First-principles data

compound; symmetry; method; result; expt.
MgCu2-type SrAl2; Fd-3m; r2SCAN; electrical resistivity due to phonon scattering at 300 K in the direction of highest conductivity, calculated with r²SCAN 17.60 μΩ-cm; -
Mg2Ni2Ga3Al; Cm; r2SCAN; "electrical resistivity due to phonon scattering at 300 K in the direction of highest conductivity, calculated with r²SCAN 8.71 μΩ-cm; ρ_max/ρ_min over crystal directions in r2SCAN 2.2; r2SCAN electron-phonon resistivity at 77 K in the Ziman approximation 1.58 μΩ-cm; temperature coefficient of resistivity (TCR) due to electron-phonon scattering at 300 K, calculated with r2SCAN 0.368 % per K; Drude relaxation time at 300 K (r2SCAN) 13.5 fs; intraband plasma energy at the r2SCAN level 5.80 eV"; -
δ′-Ti2N; I41/amd; r2SCAN; "electrical resistivity due to phonon scattering at 300 K in the direction of highest conductivity, calculated with r²SCAN 34.96 μΩ-cm; ρ_max/ρ_min over crystal directions in r2SCAN 1.32; r2SCAN electron-phonon resistivity at 77 K in the Ziman approximation 3.94 μΩ-cm; phonon-limited TCR at 300 K 0.42 % per K; Drude relaxation time at 300 K (r2SCAN) 13.4 fs; intraband plasma energy at the r2SCAN level 3.09 eV"; -
Pt2Ga3; P-3m1, No. 164; r2SCAN; electrical resistivity due to phonon scattering at 300 K in the direction of highest conductivity, calculated with r²SCAN 18.18 μΩ-cm; -
AuCu3-type YPt3; -; r2SCAN; "electrical resistivity due to phonon scattering at 300 K in the direction of highest conductivity, calculated with r²SCAN 14.44 μΩ-cm; ρ_max/ρ_min over crystal directions in r2SCAN 1; r2SCAN electron-phonon resistivity at 77 K in the Ziman approximation 2.85 μΩ-cm; temperature coefficient of resistivity (TCR) due to electron-phonon scattering at 300 K, calculated with r2SCAN 0.35 % per K; τ_Drude(300 K) 13.4 fs; intraband plasma energy at the r2SCAN level 5.04 eV"; -
Nb3Re; P4/mmm, No. 123; r2SCAN; "electrical resistivity due to phonon scattering at 300 K in the direction of highest conductivity, calculated with r²SCAN 6.23 μΩ-cm; ρ_max/ρ_min over crystal directions in r2SCAN 1.05; r2SCAN electron-phonon resistivity at 77 K in the Ziman approximation 0.81 μΩ-cm; temperature coefficient of resistivity (TCR) due to electron-phonon scattering at 300 K, calculated with r2SCAN 0.37 % per K; Drude relaxation time at 300 K (r2SCAN) 13.5 fs; intraband plasma energy at the r2SCAN level 7.58 eV"; -
La2Cu2I; P63/mmc; r2SCAN; "electrical resistivity due to phonon scattering at 300 K in the direction of highest conductivity, calculated with r²SCAN 61.53 μΩ-cm; ρ_max/ρ_min over crystal directions in r2SCAN 25.73; r2SCAN electron-phonon resistivity at 77 K in the Ziman approximation 19.97 μΩ-cm; temperature coefficient of resistivity (TCR) due to electron-phonon scattering at 300 K, calculated with r2SCAN 0.342 % per K; Drude relaxation time at 300 K (r2SCAN) 7.6 fs; intraband plasma energy at the r2SCAN level 2.66 eV"; -
Ba2PtIrN2; Pmmm, No. 47; r2SCAN; "electrical resistivity due to phonon scattering at 300 K in the direction of highest conductivity, calculated with r²SCAN 3.48 μΩ-cm; ρ_max/ρ_min over crystal directions in r2SCAN 11.50; r2SCAN electron-phonon resistivity at 77 K in the Ziman approximation 0.73 μΩ-cm; temperature coefficient of resistivity (TCR) due to electron-phonon scattering at 300 K, calculated with r2SCAN 0.451 % per K; Drude relaxation time at 300 K (r2SCAN) 42.5 fs; intraband plasma energy at the r2SCAN level 4.70 eV"; -
Sc2RhIr; P4/mmm, No. 123; r2SCAN; "electrical resistivity due to phonon scattering at 300 K in the direction of highest conductivity, calculated with r²SCAN 4.39 μΩ-cm; ρ_max/ρ_min over crystal directions in r2SCAN 1.33; ρph(77 K) from Ziman's resistivity formula 0.77 μΩ-cm; temperature coefficient of resistivity (TCR) due to electron-phonon scattering at 300 K, calculated with r2SCAN 0.37 % per K; Drude relaxation time at 300 K (r2SCAN) 75.8 fs; intraband plasma energy at the r2SCAN level 3.51 eV"; -
Os2AlSi; Fm-3m, No. 225; r2SCAN; "electrical resistivity due to phonon scattering at 300 K in the direction of highest conductivity, calculated with r²SCAN 8.29 μΩ-cm; ρ_max/ρ_min over crystal directions in r2SCAN 1; ρph(77 K) from Ziman's resistivity formula 1.25 μΩ-cm; temperature coefficient of resistivity (TCR) due to electron-phonon scattering at 300 K, calculated with r2SCAN 0.37 % per K; Drude relaxation time at 300 K (r2SCAN) 11.5 fs; intraband plasma energy at the r2SCAN level 7.18 eV"; -
cubic rhenium trioxide; -; r2SCAN; "electrical resistivity due to phonon scattering at 300 K in the direction of highest conductivity, calculated with r²SCAN 5.96 μΩ-cm; ρ_max/ρ_min over crystal directions in r2SCAN 1; ρph(77 K) from Ziman's resistivity formula 0.34 μΩ-cm; temperature coefficient of resistivity (TCR) due to electron-phonon scattering at 300 K, calculated with r2SCAN 0.555 % per K; Drude relaxation time at 300 K (r2SCAN) 23.8 fs; intraband plasma energy at the r2SCAN level 5.88 eV"; plasma energy 5.5 eV
LiYZn4; Cmmm; r2SCAN; "electrical resistivity due to phonon scattering at 300 K in the direction of highest conductivity, calculated with r²SCAN 20.28 μΩ-cm; ρ_max/ρ_min over crystal directions in r2SCAN 1.87; r2SCAN electron-phonon resistivity at 77 K in the Ziman approximation 5.33 μΩ-cm; temperature coefficient of resistivity (TCR) due to electron-phonon scattering at 300 K, calculated with r2SCAN 0.353 % per K; Drude relaxation time at 300 K (r2SCAN) 7.8 fs; intraband plasma energy at the r2SCAN level 4.77 eV"; -
ThOs2Si2; I4/mmm; r2SCAN; "electrical resistivity due to phonon scattering at 300 K in the direction of highest conductivity, calculated with r²SCAN 13.73 μΩ-cm; ρ_max/ρ_min over crystal directions in r2SCAN 2.41; r2SCAN electron-phonon resistivity at 77 K in the Ziman approximation 3.84 μΩ-cm; temperature coefficient of resistivity (TCR) due to electron-phonon scattering at 300 K, calculated with r2SCAN 0.368 % per K; Drude relaxation time at 300 K (r2SCAN) 11.7 fs; intraband plasma energy at the r2SCAN level 4.30 eV"; -
theta-CuAl2; I4/mcm; r2SCAN; "electrical resistivity due to phonon scattering at 300 K in the direction of highest conductivity, calculated with r²SCAN 5.42 μΩ-cm; ρ_max/ρ_min over crystal directions in r2SCAN 1.04; r2SCAN electron-phonon resistivity at 77 K in the Ziman approximation 0.68 μΩ-cm; temperature coefficient of resistivity (TCR) due to electron-phonon scattering at 300 K, calculated with r2SCAN 0.382 % per K; Drude relaxation time at 300 K (r2SCAN) 11.5 fs; intraband plasma energy at the r2SCAN level 8.72 eV"; -
CaSnAs; P4/nmm; r2SCAN; "electrical resistivity due to phonon scattering at 300 K in the direction of highest conductivity, calculated with r²SCAN 23.57 μΩ-cm; ρ_max/ρ_min over crystal directions in r2SCAN 5.72; r2SCAN electron-phonon resistivity at 77 K in the Ziman approximation 6.62 μΩ-cm; temperature coefficient of resistivity (TCR) due to electron-phonon scattering at 300 K, calculated with r2SCAN 0.35 % per K; Drude relaxation time at 300 K (r2SCAN) 8.0 fs; intraband plasma energy at the r2SCAN level 4.34 eV"; -
SrPdH2; P4/mbm, No. 127; r2SCAN; "electrical resistivity due to phonon scattering at 300 K in the direction of highest conductivity, calculated with r²SCAN 14.83 μΩ-cm; ρ_max/ρ_min over crystal directions in r2SCAN 2.97; r2SCAN electron-phonon resistivity at 77 K in the Ziman approximation 4.70 μΩ-cm; temperature coefficient of resistivity (TCR) due to electron-phonon scattering at 300 K, calculated with r2SCAN 0.445 % per K; Drude relaxation time at 300 K (r2SCAN) 23.2 fs; intraband plasma energy at the r2SCAN level 2.82 eV"; -
LaMgSiB3; P4/mmm, No. 123; r2SCAN; "electrical resistivity due to phonon scattering at 300 K in the direction of highest conductivity, calculated with r²SCAN 12.56 μΩ-cm; ρ_max/ρ_min over crystal directions in r2SCAN 1.3; r2SCAN electron-phonon resistivity at 77 K in the Ziman approximation 1.59 μΩ-cm; phonon-limited TCR at 300 K 0.435 % per K; Drude relaxation time at 300 K (r2SCAN) 26.8 fs; intraband plasma energy at the r2SCAN level 3.67 eV"; -
Y3AlBr3; Pm-3m, No. 221; r2SCAN; "electrical resistivity due to phonon scattering at 300 K in the direction of highest conductivity, calculated with r²SCAN 29.35 μΩ-cm; ρ_max/ρ_min over crystal directions in r2SCAN 1; r2SCAN electron-phonon resistivity at 77 K in the Ziman approximation 4.82 μΩ-cm; temperature coefficient of resistivity (TCR) due to electron-phonon scattering at 300 K, calculated with r2SCAN 0.36 % per K; Drude relaxation time at 300 K (r2SCAN) 21.0 fs; intraband plasma energy at the r2SCAN level 2.82 eV"; -
TiB; Cmcm; r2SCAN; "electrical resistivity due to phonon scattering at 300 K in the direction of highest conductivity, calculated with r²SCAN 8.86 μΩ-cm; ρ_max/ρ_min over crystal directions in r2SCAN 2.85; r2SCAN electron-phonon resistivity at 77 K in the Ziman approximation 0.66 μΩ-cm; temperature coefficient of resistivity (TCR) due to electron-phonon scattering at 300 K, calculated with r2SCAN 0.47 % per K; Drude relaxation time at 300 K (r2SCAN) 14.7 fs; intraband plasma energy at the r2SCAN level 4.72 eV"; -
LuHgIn; P63mc, No. 186; r2SCAN; electrical resistivity due to phonon scattering at 300 K in the direction of highest conductivity, calculated with r²SCAN 19.34 μΩ-cm; -
Ba4TlSn3; Pmm2; r2SCAN; electrical resistivity due to phonon scattering at 300 K in the direction of highest conductivity, calculated with r²SCAN 63.10 μΩ-cm; -
LiCuP; P4/nmm, No. 129; r2SCAN; electrical resistivity due to phonon scattering at 300 K in the direction of highest conductivity, calculated with r²SCAN 10.42 μΩ-cm; -
Sc2MgOs; P4/mmm, No. 123; r2SCAN; "electrical resistivity due to phonon scattering at 300 K in the direction of highest conductivity, calculated with r²SCAN 8.57 μΩ-cm; ρ_max/ρ_min over crystal directions in r2SCAN 3.1; ρph(77 K) from Ziman's resistivity formula 2.01 μΩ-cm; temperature coefficient of resistivity (TCR) due to electron-phonon scattering at 300 K, calculated with r2SCAN 0.377 % per K; Drude relaxation time at 300 K (r2SCAN) 29.5 fs; intraband plasma energy at the r2SCAN level 3.26 eV"; -
Sc4N3S; C2/m, No. 12; r2SCAN; "electrical resistivity due to phonon scattering at 300 K in the direction of highest conductivity, calculated with r²SCAN 17.56 μΩ-cm; ρ_max/ρ_min over crystal directions in r2SCAN 1.23; r2SCAN electron-phonon resistivity at 77 K in the Ziman approximation 1.26 μΩ-cm; temperature coefficient of resistivity (TCR) due to electron-phonon scattering at 300 K, calculated with r2SCAN 0.46 % per K; Drude relaxation time at 300 K (r2SCAN) 14.4 fs; intraband plasma energy at the r2SCAN level 4.23 eV"; -